Simulation summary

| formula | symmetry | case | measured | method | remark | result |
|---|---|---|---|---|---|---|
| CeFeH5 | Immm, #71 | - | - | r2SCAN | - | heat of formation -0.35 eV atom⁻¹ |
| Mn3Cr3Te8 | R-3m, #166 | - | - | r2SCAN+rVV10 | - | minimum Mn–Te interatomic distance 2.68 Å; minimum Cr–Te interatomic distance 2.76 Å |
| Mn5Pd4Ga3 | P4/mmm, #123 | - | - | r2SCAN | - | max. atomic moment 4.02 μ_B; magnetisation μ0M 0.14 T; magnitude of the spin polarization at the Fermi level 26 %; energy change from FM to the most stable non-FM ordering -39 meV per magnetic atom |
| Ca4Se3Cl2 | C2/m, #12 | - | - | diffusion Monte Carlo on cohesion (with LDA's fixed nodes, against r2SCAN+rVV10) | - | cohesive energy correction ΔE_coh from diffusion quantum Monte Carlo -0.17 eV atom⁻¹ |
| SnSiO3 | R-3, #148 | - | - | r2SCAN+rVV10 | - | formation energy relative to the convex hull 50 meV per atom; E_coh 5.73 eV atom⁻¹; density 4.86 g/cm³; SOC-corrected formation energy -2.364 eV atom⁻¹ |
| BaPdZn2 | R-3m, #166 | - | - | r2SCAN | - | density of states within about 0.2 eV of the Fermi energy 0.573 states/eV per atom; average Fermi velocity 5.096 10⁵ m/s |
| Sc5Ir6In | Immm, #71 | - | - | r2SCAN | metallic, and in good metals electrons carry most of the heat | ratio of bulk modulus to shear modulus 2.14; compressional wave velocity 4.90 km/s; transverse sound velocity 2.63 km/s; mean sound velocity vm 2.94 km/s; Debye temperature 343 K; κ_min 0.87 W m⁻¹ K⁻¹ |
| SrBi2 | P21/m | - | - | r2SCAN+rVV10 | - | shear modulus 19.6 GPa; modulus of elasticity 49.0 GPa; Poisson's ratio σ 0.25; density 8.28 g/cm³; K 31.8 GPa; universal anisotropic index 0.43 |
| Ca3TeO6 | R-3 | - | - | r2SCAN+rVV10 | - | compression modulus 115 GPa |
| (010)-oriented Mn2Co3Al surface | Cmmm, #65 | 17.8 Å film | - | r2SCAN | - | work function Φ 4.65 eV |
| TiOF2 (titanium oxyfluoride) | C2221, #20 | - | - | r2SCAN+rVV10 | - | average on-site harmonic force constant for titanium 450 N/m; average on-site harmonic force constant for oxygen 253 N/m; average on-site harmonic force constant for fluorine 134 N/m |
| BaYCuTe3 | Cmcm, #63 | hole carriers | - | r2SCAN + spin-orbit coupling | The undoped crystal's own electrons and holes change the coefficient by 10 μV/K or more up to 10¹⁸ per cm³ at 600 K and up to 10¹⁹ at 900 K, and the second set's often at heavier doping and lower temperature too. Those values hang on the gap, and on giving electrons and holes the same relaxation time. r2SCAN usually makes a gap too narrow. HSE06 gives these bands a gap of 0.90 eV | maximum PF/τ at 300 K 4.0 ×10¹⁰ W/(m K² s); maximum PF/τ at 600 K 12 ×10¹⁰ W/(m K² s); maximum PF/τ at 900 K 20 ×10¹⁰ W/(m K² s) |
| Sc3HfSb4 | Cmmm, #65 | - | - | r2SCAN+rVV10 | - | calculated Eg 0.00 eV |
| Ta3Se4S2 | P3m1, #156 | - | - | r2SCAN+rVV10 | - | heat of formation -1.01 eV atom⁻¹ |
| 1L-α-In2Se3 (tetrahedral In down) supported on VS2 | - | - | - | r2SCAN+rVV10 with HSE06 band edges | this method failed a lab check: a barrier's change between two contacts, against spectra | electron barrier height 1.29 eV; hole barrier height 0.246 eV |
| Ag2CuAl | P4mm, #99 | - | - | r2SCAN+rVV10 | - | density of states within about 0.2 eV of the Fermi energy 0.241 states/eV per atom; average Fermi velocity 11.16 10⁵ m/s |
| La2CuZn3Al4 | P-4m2, #115 | - | - | r2SCAN | - | shear modulus 47.6 GPa; modulus of elasticity 119 GPa; Poisson's ratio σ 0.25; density 5.46 g/cm³; K 80.8 GPa; universal anisotropic index 0.18 |
| La3MgIn2 | P-3m1, #164 | - | - | r2SCAN | - | average QTAIM charge of La 1.08 e; average QTAIM charge of Mg -0.10 e; average QTAIM charge of In -1.57 e |
| Mo2Ga2C | P63/mmc, #194 | - | - | r2SCAN | - | αV/3 at 300 K 7.7 ppm/°C; mean coefficient of linear thermal expansion from 300 to 1000 K 8.5 ppm/°C; direction-averaged linear thermal expansivity at 300 K from a full quasi-harmonic calculation 8.0 ppm/°C; average Gruneisen parameter at 300 K 1.46; thermal pressure coefficient at 300 K 3.6 MPa/K; zero-point lattice expansion ΔV/V 0.46 % of volume |
| AgCuIn2Te4 | I-4, #82 | - | - | r2SCAN+rVV10 and r2SCAN | - | Froehlich coupling parameter of the electron polaron 0.095; e⁻ polaron binding energy 1.9 meV; electron polaron mass 0.054 m_0; hole–LO-phonon Fröhlich coupling αh 0.277; E_bind of the hole polaron 5.6 meV |
| rock-salt yttrium nitride | Fm-3m, #225 | - | volume = 14.65 Å³/atom (diffraction) | MS2 | - | cell volume per atom 14.6 Å^3/atom |
| FeRh2Se4 | C2/m, #12 | - | - | r2SCAN | - | heat of formation -0.44 eV atom⁻¹ |
| Ni7Ga | P-6m2, #187 | - | - | r2SCAN | - | total magnetic moment per atom 0.51 Bohr magnetons per atom |
| Y3Ag3Ga8 | Immm, #71 | neutral yttrium monovacancy (V(Y)), site 4i at 0 0 0.3, Y-rich | - | r2SCAN | - | energy of formation with atoms fixed at their unrelaxed positions 2.66 eV; change in total magnetic moment 0.0 μ_B |
| Ca4SnS5 | I4/mmm, #139 | - | - | r2SCAN | - | effective mass of holes in the a–b plane 0.078 m_0 |
| ordered Sc0.6In0.4N | C2/m, #12 | - | - | r2SCAN | - | CBM effective mass 0.52 m_0 |
| Sc5Pd4Pt | P4/mmm, #123 | - | - | r2SCAN | - | minimum Sc–Pt interatomic distance 2.84 Å; minimum Sc–Pd interatomic distance 2.85 Å |
| Ni3Si | I4/mmm | (100) surface, 5.2 Å film | - | HSE06 | doubtful: it includes the strain energy of another functional's geometry | surface energy σ 2.22 J/m^2 |
| Li3Fe2O5 | Cm, #8 | - | - | r2SCAN+U | - | density 4.10 g/cm³; energy above the lowest-energy combination of other phases 5 meV per atom |
| Pt2Cu5Ni | I4/mmm, #139 | - | - | HSEsol | - | calculated Eg 0.00 eV |
| La3Zn4Al2 | C2/m, #12 | - | - | r2SCAN | - | EFG Vzz (Al) 1.88 ×10²¹ V/m²; EFG asymmetry parameter η at the Al site 0.52; magnitude of CQ(Al) 6.66 MHz; max. NQR freq. (Al) 1.91 MHz |
| Rb2MgFeH6 | P-3m1, #164 | at 300 K | - | r2SCAN | - | lattice thermal conductivity 7.7 W m⁻¹ K⁻¹; isotopically pure κph 8.8 W m⁻¹ K⁻¹; phonon thermal conductivity κph in grains of size 100 nm 5.9 W m⁻¹ K⁻¹; lattice contribution to the thermal diffusivity 5.3 mm²/s; CV per unit volume 1.45 MJ/(m³ K) |